Barium
Electron affinity: 14 kJ/mol

Mercury
Electron affinity: no stable anion

Bromine
Electron affinity: 325 kJ/mol

Hafnium
Electron affinity: 17 kJ/mol